r2SCAN meta-GGA predicts that triclinic ZnAl3SiN5 in P1 has a volume of 10.4 Å³ per atom.

r2SCAN+rVV10 gives GeClF in P21 a volume of 21.4 Å³ per atom.

r2SCAN+rVV10 gives orthorhombic diniobium pentoxide (Nb2O5) in Cmm2 (spin-restricted) a volume of 13.9 Å³ per atom. In the lab, Nb2O5 (C2/c) shows a volume of 11.91 Å³/atom (diffraction).

r2SCAN meta-GGA gives cubic NiGeSe in P213 a volume of 16.3 Å³ per atom.

r2SCAN meta-GGA predicts that tetragonal BeCuS2 in P-4m2 has a volume of 15.9 Å³ per atom.

HSE06 hybrid DFT gives orthorhombic LuTiNbO6 in Imm2 a volume of 10.3 Å³ per atom.

r2SCAN meta-GGA predicts that NiAs-type vanadium monophosphide in P63/mmc (spin-restricted) has a volume of 13.3 Å³ per atom. As measured, VP (P63/mmc) has a volume of 13.62 Å³/atom (diffraction).

DFT-LDA gives matlockite-type PbFI a volume of 24.7 Å³ per atom. Measurements on PbFI (P4/nmm) find a volume of 26.33 Å³/atom (293 K, diffraction).

r2SCAN meta-GGA gives monoclinic LiBi(TeO3)2 in Pc a volume of 15.8 Å³ per atom.

DFT-LDA gives zinc-blende aluminium arsenide ((001) in-plane biaxial strain of -1.5%) a volume of 22.0 Å³ per atom. Experiment gives unstrained AlAs (F-43m) a volume of 22.67 Å³/atom (diffraction).

r2SCAN+rVV10 predicts that cubic Ca7Zn4Ga4 in P-43m has a volume of 24.4 Å³ per atom.

AM05 predicts that orthorhombic BaPbTi2O6 in Pmm2 (remark: doubtful: it relaxed to a cell whose proportions differ from the given one's by over 8%) has a volume of 12.9 Å³ per atom.

r2SCAN meta-GGA predicts that trigonal VMoOsB6 in P3m1 (spin-restricted) has a volume of 8.8 Å³ per atom.

DFT (PBEsol) predicts that trigonal InAl2N3 in P-3m1 has a volume of 9.7 Å³ per atom.

r2SCAN meta-GGA predicts that hexagonal copper(II) sulphide (CuS) in P-6m2 has a volume of 16.8 Å³ per atom. In experiments on CuS (P63/mmc), the volume is 17.04 Å³/atom (diffraction).

r2SCAN meta-GGA predicts that cubic zinc monoxide (ZnO) in F-43m (under 6 GPa pressure) has a volume of 11.4 Å³ per atom. In the lab, ZnO (P63mc) at ambient pressure shows a volume of 11.90 Å³/atom (293 K, diffraction).

r2SCAN meta-GGA gives orthorhombic La2Sn5 in Cmmm a volume of 28.5 Å³ per atom. Experimentally, it has a volume of 27.70 Å³/atom (293 K, diffraction).

SevenNet-0 (machine-learned potential) predicts that L12 scandium trialuminide in Pm-3m has a volume of 17.5 Å³ per atom.

r2SCAN meta-GGA gives cubic CoSn in Pm-3m a volume of 15.4 Å³ per atom.

r2SCAN+rVV10 predicts that tetragonal strontium molybdate(VI) (SrMoO4) in P4/nbm has a volume of 14.3 Å³ per atom. In experiments on SrMoO4 (I41/a), the volume is 14.64 Å³/atom (298 K, diffraction).

MACE-MPA-0 (machine-learned potential) predicts that rhombohedral Ag3Cu3Al2 in R-3m ((0001) in-plane biaxial strain of -2.4%) has a volume of 14.4 Å³ per atom.

DFT-LDA gives Se in P3121 (-1% biaxial strain in the (0001) plane) a volume of 22.7 Å³ per atom. In experiments on unstrained Se (P3221), the volume is 27.10 Å³/atom (diffraction).

DFT (PBE) predicts that cubic rubidium silicofluoride in Fm-3m has a volume of 17.9 Å³ per atom.

optB88-vdW gives rhombohedral ordered Ga0.5Al0.5Se in R3m a volume of 25.3 Å³ per atom.

r2SCAN meta-GGA predicts that orthorhombic CaPb in Cmcm has a volume of 31.8 Å³ per atom.

DFT (PBEsol) predicts that tetragonal Li2CP2 in I4/mmm has a volume of 23.5 Å³ per atom.

SevenNet-l3i5 (machine-learned potential) gives rhombohedral NaTaP2 in R-3m a volume of 19.2 Å³ per atom.

HSE06 hybrid DFT predicts that orthorhombic HgTaWS4 in Amm2 has a volume of 27.1 Å³ per atom.

r2SCAN meta-GGA predicts that InSe in I-42d has a volume of 30.9 Å³ per atom.

r2SCAN meta-GGA predicts that hexagonal HfRhGe in P-62m has a volume of 16.3 Å³ per atom.

DFT (PBE) gives AlB2-type niobium diboride in P6/mmm a volume of 9.2 Å³ per atom.

PBE0 gives monoclinic K2C3O4F6 in C2/m a volume of 17.6 Å³ per atom.